DFT results

The (100) surface of MnNi3 in I4/mmm (5.2 Å film) was studied in GGA-PBEsol (remark: not the ground state), where its calculated VBM–CBM gap equals 0.00 eV. When bulk MnNi3 (ordered fcc, Pm-3m) is measured, the band gap is 0 eV (metallic, no gap).

Within HSE06 hybrid DFT, scheelite-type F4LiSc is found to have a calculated VBM–CBM gap of 8.84 eV.

Within GGA-PBEsol, the Fe7Ta6(10-11) surface in #166 (4.1 Å thin film) is found to have a calculated VBM–CBM gap of 0.00 eV.

Within r²SCAN+rVV10, PbPo4Sn3 in #65 is found to have a calculated VBM–CBM gap of 0.00 eV.

ordered Cd0.5Zn0.5Te in #160 was studied in HSE06 hybrid DFT, where its calculated VBM–CBM gap equals 1.63 eV.

Within HSE06 hybrid DFT, As2Nb in #12 (ε_biax = -1.5% in the (100) plane) is found to have a calculated VBM–CBM gap of 0.00 eV. When unstrained As2Nb (C2/m) is measured, the band gap is 0 eV (a metal, no gap).

Within PBEsol+U, delafossite CuO2Sc in #166 is found to have a calculated VBM–CBM gap of 2.61 eV. Experiment gives it an optical gap of 3.88 eV (3-layer polytype, powder, UV-vis absorption spectra).

Within r²SCAN+D3(BJ), Hf3TiSe8 in R-3m is found to have a calculated VBM–CBM gap of 0.32 eV.

the Ga4IrRh2Sr(10-10) surface in #166 (6.1 Å thin film) was studied in GGA-PBEsol, where its calculated VBM–CBM gap equals 0.00 eV.

Within SCAN0, Ca2NSbZn in #11 (ε_biax = +1% in the (100) plane, all other strains zero) is found to have a calculated VBM–CBM gap of 1.75 eV.

delafossite CuInO2 in R-3m was studied in WC, where its calculated VBM–CBM gap equals 0.32 eV.

Li2O13Ti6 in #12 was studied in HSE06 hybrid DFT, where its calculated VBM–CBM gap equals 4.63 eV. Experiment gives it a band gap of 3.52 eV (powder).